DFT results

Task: estimate the HSE06 result for NpCoCs2O6 (space group I4/mmm, No. 139).
Answer: computed band gap 2.04 eV

Q: What does WC give for AlMnSc2C (space group C2/m, No. 12)?
A: The computed band gap is 0.00 eV.

Q: What does HSE06 give for LiAgP2S6 (space group C2/c)?
A: The computed band gap is 2.70 eV.

Q: What does r2SCANh give for ScAl2N3 (space group Immm)?
A: The computed band gap is 2.51 eV.

Task: estimate the HSE06 result for CuBiSrS3 (space group Cmcm, No. 63).
Answer: computed band gap 2.35 eV

Q: What does r²SCAN give for Mg2Pd13 (space group P-1)?
A: The computed band gap is 0.00 eV.

Q: What does HSE06 give for Ta3O2 (space group Aem2)?
A: The computed band gap is 0.00 eV.

Q: What does r²SCAN give for CoZn (space group Pmma)?
A: The computed band gap is 0.00 eV.

Task: estimate the r²SCAN result for VSi3C4 (space group P-43m).
Answer: computed band gap 0.00 eV

Q: What does HSE06 give for NbOI2 (space group C2, No. 5)?
A: The computed band gap is 1.69 eV.
Experimentally, NbOI2 (C2) has an optical gap of 1.74 eV (nanostructure, 100 nm, optical absorption).

Task: estimate the HSE06 result for Ba5TiN4F2 (space group Amm2).
Answer: computed band gap 1.56 eV

Q: What does DD-r2SCANH with spin-orbit coupling give for InZn3CuS5 (space group P1, No. 1)?
A: The computed band gap is 2.46 eV.